First-principles data

[r2SCAN, quasi-harmonic to first order, at constant pressure, with the electrons' part, if any] Sr6Mg23Bi (Fm-3m): heat capacity at constant pressure at 300 K by r2SCAN = 741 J/(mol K)
[r2SCAN, quasi-harmonic to first order, at constant pressure, with the electrons' part, if any] Al7BN8 (Cm): heat capacity at constant pressure at 300 K by r2SCAN = 237 J/(mol K)
[r2SCAN, quasi-harmonic to first order, at constant pressure, with the electrons' part, if any] PbMn13SeS13 (R3): heat capacity at constant pressure at 300 K by r2SCAN = 678 J/(mol K)
[r2SCAN, quasi-harmonic to first order, at constant pressure, with the electrons' part, if any] Hf3Ni3Sb4 (I-43d): heat capacity at constant pressure at 300 K by r2SCAN = 242 J/(mol K)
[r2SCAN, quasi-harmonic to first order, at constant pressure, with the electrons' part, if any] Ta4Ru2C (Fd-3m): heat capacity at constant pressure at 300 K by r2SCAN = 162.4 J/(mol K)
[r2SCAN, quasi-harmonic to first order, at constant pressure, with the electrons' part, if any] Ta2Ge (Pnma): heat capacity at constant pressure at 300 K by r2SCAN = 72.0 J/(mol K)
[r2SCAN, quasi-harmonic to first order, at constant pressure, with the electrons' part, if any] ScGa3S6 (P-31c): heat capacity at constant pressure at 300 K by r2SCAN = 224 J/(mol K)
[r2SCAN+rVV10, quasi-harmonic to first order, at constant pressure, with the electrons' part, if any] Ba2CdTe3 (Pnma): heat capacity at constant pressure at 300 K by r2SCAN = 150.6 J/(mol K)
[r2SCAN, quasi-harmonic to first order, at constant pressure, with the electrons' part, if any] ordered Sn0.75Ge0.25O2 (Immm): heat capacity at constant pressure at 300 K by r2SCAN = 54.9 J/(mol K)
[r2SCAN, quasi-harmonic to first order, at constant pressure, with the electrons' part, if any] Si3C (P-4m2): heat capacity at constant pressure at 300 K by r2SCAN = 71.6 J/(mol K)
[r2SCAN, quasi-harmonic to first order, at constant pressure, with the electrons' part, if any] VFeSi2 (P2_1): heat capacity at constant pressure at 300 K by r2SCAN = 89.2 J/(mol K)
[r2SCAN, quasi-harmonic to first order, at constant pressure, with the electrons' part, if any] Sm5Ir2Bi (I4/mcm): heat capacity at constant pressure at 300 K by r2SCAN = 205.6 J/(mol K)
[r2SCAN, quasi-harmonic to first order, at constant pressure, with the electrons' part, if any] SrV2O5 (Pmmn): heat capacity at constant pressure at 300 K by r2SCAN = 150.4 J/(mol K)
[r2SCAN+rVV10, quasi-harmonic to first order, at constant pressure, with the electrons' part, if any] AlN (F-43m): heat capacity at constant pressure at 300 K by r2SCAN = 30.0 J/(mol K); vs expt.: AlN (P63mc): heat capacity = 30.4 J/(mol K)
[r2SCAN+rVV10, quasi-harmonic to first order, at constant pressure, with the electrons' part, if any] Dy5SnSe4 (I4/m): heat capacity at constant pressure at 300 K by r2SCAN = 248 J/(mol K)
[r2SCAN, quasi-harmonic to first order, at constant pressure, with the electrons' part, if any] A15 Mo3Si: heat capacity at constant pressure at 300 K by r2SCAN = 91.6 J/(mol K); vs expt.: heat capacity = 93.1 J/(mol K) (single crystal, 298 K)
[r2SCAN, quasi-harmonic to first order, at constant pressure, with the electrons' part, if any] Cr2AlC MAX phase: heat capacity at constant pressure at 300 K by r2SCAN = 80.0 J/(mol K); vs expt.: heat capacity = 84 J/(mol K) (ceramic, 298 K)
[r2SCAN, quasi-harmonic to first order, at constant pressure, with the electrons' part, if any] MgSiF6 (R-3): heat capacity at constant pressure at 300 K by r2SCAN = 149.6 J/(mol K)
[r2SCAN, quasi-harmonic to first order, at constant pressure, with the electrons' part, if any] Ba4Nd2Cu5TaO14 (P4/mbm): heat capacity at constant pressure at 300 K by r2SCAN = 559 J/(mol K)
[r2SCAN, quasi-harmonic to first order, at constant pressure, with the electrons' part, if any] ScNi6Ge4 (R-3m): heat capacity at constant pressure at 300 K by r2SCAN = 273 J/(mol K)
[r2SCAN, quasi-harmonic to first order, at constant pressure, with the electrons' part, if any] TaMo3Ga2C2 (P3m1): heat capacity at constant pressure at 300 K by r2SCAN = 172.8 J/(mol K)
[r2SCAN, quasi-harmonic to first order, at constant pressure, with the electrons' part, if any] Fe3GaGe2 (P6/mmm): heat capacity at constant pressure at 300 K by r2SCAN = 141.6 J/(mol K)
[r2SCAN, quasi-harmonic to first order, at constant pressure, with the electrons' part, if any] ThScAu2InSn (P-4m2): heat capacity at constant pressure at 300 K by r2SCAN = 147.6 J/(mol K)
[r2SCAN, quasi-harmonic to first order, at constant pressure, with the electrons' part, if any] Ti4CN3 (R-3m): heat capacity at constant pressure at 300 K by r2SCAN = 148.8 J/(mol K)
[r2SCAN, quasi-harmonic to first order, at constant pressure, with the electrons' part, if any] Cu2InBSe4 (I-4): heat capacity at constant pressure at 300 K by r2SCAN = 184.0 J/(mol K)
[r2SCAN, quasi-harmonic to first order, at constant pressure, with the electrons' part, if any] MnCu3 (P6_3/mmc): heat capacity at constant pressure at 300 K by r2SCAN = 98.0 J/(mol K)
[r2SCAN, quasi-harmonic to first order, at constant pressure, with the electrons' part, if any] L12 Ni3Ge (Pm-3m): heat capacity at constant pressure at 300 K by r2SCAN = 96.0 J/(mol K)
[r2SCAN, quasi-harmonic to first order, at constant pressure, with the electrons' part, if any] Tm2In3 (P4/m): heat capacity at constant pressure at 300 K by r2SCAN = 128.0 J/(mol K)
[r2SCAN, quasi-harmonic to first order, at constant pressure, with the electrons' part, if any] Gd2CCl (P6_3/mmc): heat capacity at constant pressure at 300 K by r2SCAN = 93.6 J/(mol K)
[r2SCAN, quasi-harmonic to first order, at constant pressure, with the electrons' part, if any] Co2Si (Pnma): heat capacity at constant pressure at 300 K by r2SCAN = 67.8 J/(mol K); vs expt.: heat capacity = 70.67 J/(mol K) (298.15 K)
[r2SCAN, quasi-harmonic to first order, at constant pressure, with the electrons' part, if any] Nd2Zn6PbGe2 (Amm2): heat capacity at constant pressure at 300 K by r2SCAN = 278 J/(mol K)
[r2SCAN, quasi-harmonic to first order, at constant pressure, with the electrons' part, if any] CaPd2As2 (I4/mmm): heat capacity at constant pressure at 300 K by r2SCAN = 126.0 J/(mol K); vs expt.: heat capacity = 123 J/(mol K) (300 K, relaxation calorimetry)